We ran DFT-r2SCAN on HfFeSi [Pnma] and found that its free-carrier plasma frequency is 1.43 eV, its root-mean-square Fermi velocity is 2.46 ×10⁵ m/s, its ρλ is 64.3 ×10⁻¹⁶ Ω m², its minimum plasma frequency is 1.33 eV, its largest intraband plasma frequency is 1.59 eV and its product of resistivity and electron mean free path along the most favourable axis is 53.7 ×10⁻¹⁶ Ω m².
We ran r²SCAN+rVV10 on Dy(H2PO2)3 [C2/m] and found that its cell volume per atom is 12.4 Å³/atom.
We ran DFT-HSE06 on a (101)-oriented Ta5WRu4 surface [P4/mmm] (d_slab = 9.4 Å) and found that its calculated band gap E_g is 0.00 eV.
Experiment gives CdS (P63mc) a C33 of 93.8 GPa, a C44 of 15 GPa and a C66 of 16.2 GPa (hexagonal, class 6mm). We ran DFT-HSE06 on wurtzite cadmium sulphide [P63mc] and found that its single-crystal elastic constant C33 is 92.9 GPa, its single-crystal elastic constant C44 is 16.2 GPa and its single-crystal elastic constant C66 is 17.9 GPa.
We ran r²SCAN+U on a (01-1)-oriented cobalt pyroborate surface [P-1] (O termination above Co) and found that its surface energy γ is 0.74 J/m^2.
We ran DFT (LDA) on a (110)-oriented V3Au2 surface [I4/mmm] (d_slab = 6.5 Å) and found that its density of electronic states g(E) within roughly 0.2 eV on either side of the Fermi level is 0.751 states/eV per atom.
When In6GaSb2As5 [R3m] is calculated with DFT-PBEsol (remark: without LO-TO splitting), the top zone-centre optical mode is 242 cm⁻¹.
We ran DFT-r2SCAN on potassium dithionate [P321] and found that its bulk modulus B is 15 GPa.
When LaTl5Po4 [C2/m] is calculated with r²SCAN+rVV10, the E_above_hull is 65 meV per atom, the cohesion energy is 3.11 eV atom⁻¹, the crystallographic density D_x is 8.56 g cm⁻³ and the formation enthalpy with spin-orbit coupling is -0.448 eV atom⁻¹.
We ran r²SCAN + SOC on Y2WCrC3 [Cm] and found that its magnetocrystalline anisotropy constant is 0.50 MJ/m³, its magnetocrystalline anisotropy (MCA) is 0.31 meV per magnetic atom and its magnetization due to electron spin is 0.11 T.
We ran DFT-r2SCAN on NaZr2(AsO4)3 [R-3c] and found that its m_e* (DOS) is 2.9 m₀, its conduction-band effective DOS at 300 K is 1.2e+20 per cm³, its spacing of the two lowest CBs is 0.31 eV, its hole effective mass m_p* is 2.4 m₀, its density-of-states mass m_d* for holes is 2.7 m₀ and its N_V (300 K) is 1.1e+20 per cm³.
When the (001) surface of Nb2Te [P4/nmm] is calculated with r²SCAN+rVV10, the E_vac − E_F is 3.92 eV.
We ran r²SCAN with HSE06 band edges on PdV on a-Al2O3 (remark: a learned potential made the glass; doubtful) and found that its Schottky barrier height for holes is 4.01 eV.
We ran r²SCAN shifted to the HSE06 gap on Mg2GaCrN4 [Pmn21] and found that its refractive index n (λ → ∞) is 2.46, its ε_inf is 6.04, its refractive index at 589 nm is 3.03, its long-wavelength refractive-index anisotropy is 0.061, its double refraction for 589 nm light is 0.161 and its direct optical absorption onset E_onset at 1 μm⁻¹ is 2.16 eV.
We ran r²SCAN+rVV10 on UI2Cl [Cmcm] and found that its electron effective mass parallel to the layers is 0.55 m₀, its m_e* (DOS) is 0.75 m₀, its conduction-band effective DOS at 300 K is 1.6e+19 per cm³, its spacing of the two lowest conduction bands in the spin channel of the CBM is 0.04 eV, its separation between E_c↑ and E_c↓ is 0.72 eV and its hole effective mass m_p* is 1.9 m₀.
We ran DD-RSH-CAM on a Te vacancy (V_Te) in AgZnInTe3 [Cm] (Wyck. 2a, frac. coords. 0.49 0 0.25) (remark: further charges may be stable) and found that its transition level ε(+2/0) measured from the VBM is 0.21 eV and its transition level ε(+2/0) measured down from the CBM is 1.11 eV.
We ran r²SCAN+rVV10 with HSE06 band edges on PtTeS/MoS2 bilayer (remark: this method failed a lab check: barrier for holes) and found that its ΔE_v (MoS2 relative to PtTeS) is 0.224 eV.
We ran DFT-r2SCAN on C1b MnAuSn and found that its vib. free energy (50 K) is 22 meV per atom, its vib. free energy (100 K) is 16 meV per atom, its vib. free energy (200 K) is -10 meV per atom, its vib. free energy (298 K) is -46 meV per atom, its vib. free energy (600 K) is -204 meV per atom and its vib. free energy (1000 K) is -473 meV per atom.
We ran DFT-r2SCAN on NaLi3H4Se4 [C2] and found that its one-third of the trace of the high-frequency dielectric tensor is 3.147 and its directionally averaged long-wavelength refractive index is 1.774.
When a (001)-oriented Fe5Ir surface [Cmmm] (Fe2Ir termination above 3 Fe and, on the other side, 3 Fe termination above Fe2Ir) is calculated with DFT-r2SCAN, the averaged surface energy E_surf is 2.55 J/m^2 and the average of the principal surface stresses (mean of both faces, tension positive) is 2.1 N/m.
When Si replacing B (Si_B) in Mg8B5N10I [Imma] (Wyckoff position 8h (0, 0.04, 0.65)) is calculated with r²SCAN with HSE06 band edges, the ZPL position for hole capture by a center of charge 0 is 2.26 eV, the relaxation energy E_rel (hole capture, initial charge 0) is 1.36 eV, the mean energy of the phonons coupled to hole capture by a centre of charge 0 is 48 meV, the classical hole capture barrier from the configuration coordinate diagram (initial charge 0) is 0.15 eV, the peak photon energy emitted if hole capture by the 0 charge state is radiative is 0.90 eV and the free-to-bound emission linewidth at 300 K (hole capture in charge state 0) is 0.71 eV.
We ran DFT-r2SCAN on Na2MgSn [P63/mmc] and found that its Na-site V_zz is -0.35 ×10²¹ V/m², its EFG asymmetry parameter η at the Na site is 0.00, its Na quadrupolar coupling constant C_Q (absolute value) is 0.874 MHz, its highest nuclear quadrupole resonance frequency of sodium is 0.437 MHz, its Mg-site V_zz is 2.95 ×10²¹ V/m² and its EFG asymmetry parameter η at the Mg site is 0.00.
When BaGe(AsO4)2 [C2/m] is calculated with DFT-r2SCAN, the formation energy from the elements is -1.89 eV atom⁻¹.
We ran DFT-r2SCAN on ScNiSi2 [Immm] and found that its cell volume per atom is 14.7 Å³/atom.